DFT results

- InGaSeS (No. 164), at 600 K: r²SCAN+rVV10 lattice thermal conductivity 6.0 W/(m K), isotopically pure lattice thermal conductivity 6.0 W/(m K), lattice thermal conductivity in 100 nm grains 3.9 W/(m K), lattice thermal diffusivity 3.7 mm²/s, isochoric heat capacity 1.59 MJ/(m³ K), heat capacity weighted anharmonic linewidth percent of frequency 1.5
- CdBi2 (No. 98): r²SCAN+rVV10 states at the Fermi level per eV per atom of its element (Cd 4d) 0.003, states at the Fermi level per eV per atom of its element (Bi 6s) 0.004, states at the Fermi level per eV per atom of its element (Bi 6p) 0.097
- CdSe0.5625Te0.4375/CdS0.1875Se0.0625Te0.75 on MgTe(001): HSE06 + spin-orbit coupling electron barrier from the first layer into the second 0.155 eV, hole barrier from the first layer into the second -0.122 eV, calculated first layer's gap 1.086 eV, calculated second layer's gap 1.119 eV
- InOF (indium oxide fluoride) (No. 14): PBEsol (remark: without LO-TO splitting) highest zone-center phonon 624 cm-1
- alpha-cobalt(II) dicyanamide: r²SCAN Curie temperature 25 K, mean field temperature 33 K, Curie Weiss temperature 33 K, magnon bandwidth 12 meV, spin wave stiffness 32 meV Å², exchange stiffness 0.25 pJ/m
- Ag4Zn2Br3Cl5 (No. 215): a hybrid's calculation of manganese's light (HSE06 ΔSCF on r²SCAN+U's structure, scaled to measurement) energy of Mn²⁺'s emission 2.38 eV
- Al2S3 (aluminium sulphide) (No. 12): r²SCAN electron mass (at 14° from the normal to the ab plane) 0.46 m_e, electron mass (along b) 0.48 m_e, electron mass (at 14° from a) 0.64 m_e
- Cr2AlB2 (No. 65): Meep, on r²SCAN wire-grid extinction ratio at 193 nm 27.6 dB, wire-grid transmittance at 193 nm 29 %
- BiO2 (bismuth tetroxide) (No. 15): r²SCAN band gap's slope at 300 K (by thermal expansion) -0.09 meV/K, band gap's zero point shift (by thermal expansion) -30 meV, band gap's shift at 300 K (by thermal expansion) -45 meV
- ScCuZn3 (No. 11): r²SCAN field gradient Vzz (Sc) 0.88 ×10²¹ V/m², field gradient's asymmetry (Sc) 0.33, quadrupole coupling size (Sc) 4.67 MHz, highest NQR line (Sc) 0.990 MHz, field gradient Vzz (Cu) 1.19 ×10²¹ V/m², field gradient's asymmetry (Cu) 0.20
- Be2Ge2As3P (C2), O on P's site, in the growth that favours it most: r²SCAN with HSE06 band edges formation energy with Fermi level in mid gap 3.67 eV
- RbZnMoF6 (No. 74): r²SCAN+U (remark: has imaginary modes; without LO-TO splitting) highest zone-center phonon 565 cm-1